DFT results

r²SCAN+rVV10 run on NaLiTe (F-43m) finished: formation energy = -1.09 eV/atom
HSE06 run on MgFe₂SnS₆ (P3̄m1) finished: computed least direct gap = 1.36 eV
r²SCAN+rVV10 run on RbNa₂Ag₃As₂ (R3̄m) finished: volume = 24.3 Å³/atom
SevenNet-0 (machine-learned potential) run on TiW₂CN₂ (P6̄m2) finished: lowest optical phonon at the zone centre (negative if imaginary) = 82.78 cm⁻¹
HSEsol run on rock-salt RbBr (Fm-3m) finished: computed band gap = 5.42 eV [experimental value: band gap = 7.4 eV (rocksalt)]
HSE06@PBE run on gallium nitride (GaN), ε_biax = +0.75% in the (0001) plane finished: computed band gap = 3.13 eV [experimental value: unstrained GaN (P63mc): band gap = 3.42 eV (direct)]
r2SCAN run on LiRuGe (Pnma) finished: density = 6.99 g/cm³, energy above competing phases = 8 meV/atom, cohesive energy = 4.23 eV/atom, states at Fermi level = 0.42 per eV per atom
PW91 run on C15 HfZn₂ finished: density of states within about 0.2 eV of the Fermi level = 1.155 states/eV per atom
r2SCAN run on Li₆CaMg₂Cu (R3̄m) finished: formation energy = 0.01 eV/atom
PBEsol run on Pb₂Bi (P6₃/mmc) finished: density = 11.33 g/cm³, mean distance to the nearest neighbour = 3.277 Å, lattice constant a = 5.621 Å, lattice constant c = 6.678 Å, mean distance from the Pb site to its first shell of neighbours = 3.552 Å
r2SCAN run on BaTiN₂ (P4/nmm) finished: density = 5.55 g/cm³, energy above competing phases = -128 meV/atom, cohesive energy = 5.60 eV/atom
PBE run on cesium aluminate (CsAlO₂) (Fd3̄m), spin-unpolarized finished: volume = 17.3 Å³/atom [experimental value: CsAlO2 (Fd-3m): volume = 16.60 Å³/atom (diffraction)]